{"compound": "fcc Ca", "method": "AM05", "rigidity modulus μ of the isotropic aggregate [GPa]": 8.27, "polycrystalline Young's modulus E [GPa]": 21.4, "orientation-averaged Poisson's ratio": 0.295, "C11 [GPa]": 22.7, "C12 [GPa]": 14.8, "C13 [GPa]": 14.8, "lab value": "shear modulus = 7.4 GPa (fcc), Young's modulus = 19.6 GPa (α (Cu type, fcc), 348 K), Poisson's ratio = 0.31 (348 K), C11 = 27.8 GPa (inelastic neutron scattering), C12 = 18.22 GPa (inelastic neutron scattering)"}
{"compound": "Y₆Ag₅Ga", "space_group": "Cmmm, #65", "method": "r2SCAN", "absorption cross section per particle volume (C_abs/V) for a small sphere immersed in water, 400 to 700 nm [μm²/μm³]": 26, "absorption cross section per particle volume (C_abs/V) for a small sphere immersed in water, 700 to 1350 nm [μm²/μm³]": 8.5}
{"compound": "BiBO₃", "space_group": "P2₁/c, #14", "system": "Sn replacing Bi (Sn(Bi))", "method": "r2SCAN with HSE06 band edges", "charge-state transition level (-1/+1) referenced to the VBM [eV]": 2.14, "charge-state transition level (-1/+1) under the CBM [eV]": 2.29}
{"compound": "VNi5Zn4", "space_group": "P4/mmm", "method": "r2SCAN", "resistivity–mean free path product along the worst axis [×10⁻¹⁶ Ω m²]": 10.5}
{"compound": "KCeFeSe3", "space_group": "Cmcm", "method": "r2SCAN+rVV10", "largest spin magnetic moment in an atom-centered sphere [μB]": 3.30, "min E(other magnetic orders) − min E(altermagnetic orders) [meV per magnetic atom]": -41}
{"compound": "C22H28CuN2O10", "space_group": "P-1", "method": "r2SCAN + SOC", "orbital contribution to the Cu magnetic moment with spins oriented along [−0.86 −0.32 1] [μB]": 0.024, "orbital contribution to the Cu magnetic moment with spins oriented along [1 0.08 0.65] [μB]": 0.026}
{"compound": "Ti₂WNi", "space_group": "P4/mmm, #123", "method": "PBEsol", "elastic Debye temperature θD [K]": 345.7}
{"compound": "LiAcPH", "space_group": "P4/nmm, #129", "method": "HSE06", "a [Å]": 4.128, "lattice parameter c [Å]": 8.580, "mass per unit volume [g/cc]": 6.041, "mean nearest-neighbour distance [Å]": 2.575}
{"compound": "TlC₆OF₅", "space_group": "P-1, #2", "method": "r2SCAN+rVV10 and r2SCAN", "wavenumber of the most intense infrared band [cm⁻¹]": 1507, "IIR of the strongest band [km/mol]": 681, "infrared intensity sum [km/mol]": 3538, "largest ωLO among the polar modes [cm⁻¹]": 1665}
{"compound": "Ca₂Ge₃O₈", "space_group": "C2/m, #12", "method": "r2SCAN with HSE06 band edges", "p-type doping limit above the VBM [eV]": 1.05, "n-type Fermi-level limit below the conduction band edge [eV]": 0.28}
{"compound": "NdAuSb₂", "space_group": "P4/nmm, #129", "method": "r2SCAN+rVV10", "remark": "4f levels left out", "calculated bandgap [eV]": 0.00}
{"compound": "Nb₃Co₂Cu", "space_group": "P-3m1, #164", "system": "+1% [11-20] uniaxial strain", "method": "PBEsol", "volume per atom [Å^3/atom]": 14.0}